## alpha-Na2MgPb
HSE06+SOC results
electrical conductivity per relaxation time σ/τ of the undoped material at room temperature: 17 ×10¹⁸ per Ω m s
electrical conductivity per relaxation time σ/τ of the undoped material at 600 K: 18 ×10¹⁸ per Ω m s
electrical conductivity per relaxation time σ/τ of the undoped material at 900 K: 21 ×10¹⁸ per Ω m s

## MgTe (magnesium telluride) (P63/m, #176)
r2SCAN+rVV10 results
1D u_rms(Mg) at 0 K: 0.065 Å
1D u_rms(Te) at 0 K: 0.048 Å

## aurivilliusite (Hg2OI), at T = 300 K
r2SCAN+rVV10 results
median mean free path Λ of thermal energy carriers: 3.0 nm
median group velocity of heat-carrying phonons: 1.0 km s⁻¹
median lifetime of the phonons responsible for heat conduction: 3.5 ps

## ScIn2AlO6 (scandium indium aluminum oxide) (R3, #146)
r²SCAN results
powder SHG coefficient: 1.50 pm/V
max. d_SHG (all polarizations parallel): 2.21 pm/V
Miller δ: 0.049 pm/V

## NdGaO3 (R-3c)
r²SCAN results
formation energy per atom: -2.92 eV per atom

## ZrTiSi4 (zirconium titanium silicide) (Amm2, #38)
r²SCAN results
reflectivity (450 nm): 51 %
reflectivity (550 nm): 52 %
reflectivity (633 nm): 52 %
reflectivity (650 nm): 52 %

## Ta4AlC3 MAX phase, compare: mixture
PBEsol results
V_PBEsol: 12.61 Å^3/atom
E_f (PBEsol): -0.650 eV per atom
expt.: volume = 12.64 Å³/atom (293 K, diffraction)

## Rb2WO2F4 (Cm, #8)
r²SCAN results
shear modulus: 15 GPa
tensile modulus: 38 GPa

## SnV2S6 (tin vanadium sulfide) (C2/m, #12), antiferromagnetic order between adjacent (010) planes
LDA results
remark: doubtful: it includes the strain energy of another functional's geometry
energy relative to the ferromagnetically initialized configuration: 23.42 meV per V atom

## low quartz (silica), Zr replacing Si paired with a K interstitial defect
r²SCAN results
association energy for (Zr_Si-K_i)^{1+} from Zr_Si^{0} + K_i^{1+} (energy released on pairing): 0.23 eV

## Ba4ZnSi3 (Pmm2)
r²SCAN results
electric field gradient Vzz at Zn: 10.0 ×10²¹ V/m²
asymmetry parameter of the electric field gradient at Zn: 0.45
magnitude of CQ(Zn): 29.5 MHz
highest zero-field quadrupole resonance frequency of the Zn nuclei: 8.53 MHz

## zincblende cadmium telluride (F-43m, #216), Ag replacing Cd paired with As replacing Te
HSE06 results
total magnetisation (charge state +2): 0 μ_B
total magnetisation (charge state -1): 1 μ_B
total magnetisation (charge state -2): 0 μ_B

## InAl2GaAs2Sb2 (Pm, #6)
PET-OMAD-S (machine-learned potential) results
remark: without LO-TO splitting
highest Γ-point phonon frequency: 343 1/cm

## LaZn2PN4 (I-42m, #121), at T = 300 K
r²SCAN results
cubic-to-harmonic force ratio in percent at classical thermal displacements: 13
percentage share of four-phonon interactions in the scattering of heat-conducting phonons: 4
percentage contribution of tunneling to thermal conductivity: 2

## VF4 (vanadium tetrafluoride) (C2/m, #12)
r2SCAN+U+rVV10 results
electric field gradient Vzz at V: -4.41 ×10²¹ V/m²
asymmetry parameter of the electric field gradient at V: 0.72
magnitude of CQ(V): 5.54 MHz
highest zero-field quadrupole resonance frequency of the V nuclei: 1.12 MHz

## ThTe4 (thorium telluride) (P4/nbm, #125), elements: metals
r2SCAN+rVV10 results
lowest formation energy of an AB + BA antisite defect pair: 2.76 eV

## La4PTe3 (R-3m, #166)
r2SCAN+rVV10 results
dip position in the reflection spectrum: 650 nm
dip reflectivity R_dip: 13 %

## Ra2CdMoO6 (radium cadmium molybdenum oxide) (Fm-3m, #225)
r²SCAN results
formation energy per atom: -2.47 eV per atom

## BaV4O10 (barium vanadium oxide) (C2/m, #12)
r²SCAN results
shear modulus: 48 GPa
tensile modulus: 124 GPa

## wurtzite-derived zinc titanium nitride(010) surface, top layer ZnTiN2, then ZnTiN2, pattern: 1 of 2 that end so, from the bulk band edges
HSE06 results
surface electron affinity (EA): 1.76 eV

## cubic silicon(110)/trigonal hafnium disulfide (0001) heterointerface
r2SCAN+rVV10 with HSE06 band edges results
band offset VBM(film) − VBM(substrate): 0.81 eV
band offset CBM(film) − CBM(substrate): 0.08 eV

## Mg5Zn2Al (P63/mmc)
r²SCAN results
maximum ρλ over the transport axes: 22.5 ×10⁻¹⁶ Ω m²

## Ti2VO5 (titanium vanadium oxide) (C2/c, #15), (100)-oriented surface, top layer O, then Ti, from the bulk band edges
r2SCAN+U results
surface electron affinity (EA): 3.96 eV

## Sr2GeSe4 (Ama2)
r2SCAN+rVV10 results
Ge 4s electron count per atom (filled states): 1.3
Ge 4s-band center vs. VBM (occupied states): -9.04 eV
Ge 4p electron count per atom (filled states): 2.3
Se 4p electron count per atom (filled states): 4.9
Se 4p-band center vs. VBM (occupied states): -1.57 eV

## Ca2MnAs2 (calcium manganese arsenide) (Cmc21, #36)
r²SCAN results
shear modulus: 30.6 GPa
tensile modulus: 76.5 GPa
Poisson ratio (ν): 0.25
density: 3.87 g/cm^3
bulk modulus of elasticity: 50.1 GPa
universal anisotropy: 0.31

## Ru3Ag2Ni7 (P3m1)
SevenNet-0 (machine-learned potential) results
remark: without LO-TO splitting
highest Γ-point phonon frequency: 307 1/cm

## CaIn2F8 (C2/m), self-trapped hole
r²SCAN results
self-trapping energy EST: 1.89 eV
height of the level above the top of the valence band: 4.62 eV
distortion energy E_dist: 2.73 eV

## CaYMg6 intermetallic (Amm2, #38)
r²SCAN results
remark: metallic, and in good metals electrons carry most of the heat
Pugh ratio (K/G): 3.23
longitudinal wave velocity: 4.86 km s⁻¹
sound velocity vT (shear mode): 2.27 km s⁻¹
mean sound velocity vm: 2.56 km s⁻¹
Debye temperature θD: 257 K
minimum lattice thermal conductivity: 0.60 W/(m K)

## ScHS (P213, #198)
HSE06 results
calculated minimum direct band gap: 3.40 eV

## CsScUSe5 (Cmcm)
r2SCAN+rVV10 shifted to the HSE06 gap results
calculated absorption onset energy minus bandgap: 0.15 eV
E_onset (direct absorption, α = 10/μm): 3.01 eV
α at 589 nm (direct transitions only): 0.044 per μm
limiting efficiency of a 0.5-micrometre-thick solar cell based on the direct absorption spectrum: 14.3 %

## BaCaCu2Ga2 intermetallic (P-3m1, #164)
r²SCAN results
Ba-5d N(EF) per eV per Ba atom: 0.59
Ca-3d N(EF) per eV per Ca atom: 0.46
Cu-3d N(EF) per eV per Cu atom: 0.12
Ga-4s N(EF) per eV per Ga atom: 0.031
Ga-4p N(EF) per eV per Ga atom: 1.14

## ZrTi3Mo2 intermetallic (P4/mmm, #123)
r²SCAN results
color coordinate L*: 80
CIELAB red-green coordinate a*: 1
b* coordinate in CIELAB colour space: 3
CIE 1976 a,b chroma: 3